Compound; Symmetry; Method; Remark; Result; expt.
Hg2SnSe4; I-4; r²SCAN+rVV10; -; volume 28.2 Å³ per atom; volume 27.55 Å³/atom (diffraction)
RhCu2Al3; No. 164; r2SCAN; metallic, and in good metals electrons carry most of the heat; "electronic thermal conductivity by Wiedemann Franz at 300 K 93 W/(m K); bulk over shear modulus 2.21; longitudinal sound speed 6.26 km/s; transverse sound speed 3.32 km/s; mean sound speed 3.71 km/s; Debye temperature 470 K; minimum lattice thermal conductivity 1.3 W/(m K)"; -
BiCuP2Se6; No. 148; r²SCAN+rVV10; -; "energy above hull 5 meV/atom; cohesive energy 3.22 eV/atom; density 5.33 g/cm³; formation energy with spin-orbit coupling -0.196 eV/atom"; -
CdI2-type titanium(II) chloride; No. 164; r²SCAN+U+rVV10; -; "highest phonon frequency 331 cm-1; highest longitudinal phonon frequency at gamma 331 cm-1; mean phonon frequency 192 cm-1; Debye temperature of the mean phonon frequency 368 K; widest phonon gap 20 cm-1; zero point energy 35.7 meV/atom"; -